Calculated properties

When In$_4$PAs$_2$Sb (I-4, tetragonal) is calculated with PET-OMAD-S (machine-learned potential), the formation energy is -0.15 eV/atom.
When Ni15Sb4As (P4/mmm) is calculated with r2SCAN, the states at the Fermi level is 0.88 per eV per atom.
When a pair made of substitutional Y on the Ca site and a missing F atom ($\mathrm{Y_{Ca}}$–$\mathrm{V_{F}}$) in fluorite calcium fluoride is calculated with r2SCAN, the binding energy (positive if they attract) (Y_Ca(+1) + v_F(+1) → Y_Ca–v_F(+2)) is -0.65 eV, the binding energy (positive if they attract) (Y_Ca(+1) + v_F(0) → Y_Ca–v_F(+1)) is 0.05 eV, the binding energy (positive if they attract) (Y_Ca(+1) + v_F(-1) → Y_Ca–v_F(0)) is 0.95 eV and the binding energy (positive if they attract) (Y_Ca(0) + v_F(-1) → Y_Ca–v_F(-1)) is 0.69 eV.
We ran PET-OMat-S (machine-learned potential) on AgCuSn (Pmc2$_1$, orthorhombic) and found that its volume is 19.0 Å³/atom.
When Hg$_3$(AsO$_4$)Br (P2$_1$3, cubic) is calculated with r2SCAN, the density is 8.79 g/cm³.
When V$_2$CrFe (Fm-3m, cubic) is calculated with r2SCAN, the nearest neighbours (V–Cr) is 2.55 Å and the nearest neighbours (V–Fe) is 2.55 Å.
We ran r2SCAN+rVV10 on Hf$_{31.6}$Y$_2$O$_{66.3}$ glass (remark: a learned potential made the glass) and found that its density is 9.233 g/cm³, its Young's modulus is 140.890 GPa, its mean coordination of the cations is 6.426, its mean bond length is 2.115 Å and its formation energy is -3.736 eV/atom.
We ran r2SCAN+U+rVV10 on ferrous chloride (FeCl$_2$) (C2/m, monoclinic) and found that its magnetic moment is 0.00 μB/atom. Experimentally, FeCl2 (R-3m) has a saturation moment per atom of 1.467 μB (single crystal, in a saturating field, 4.2 K, saturation magnetisation above the metamagnetic transition).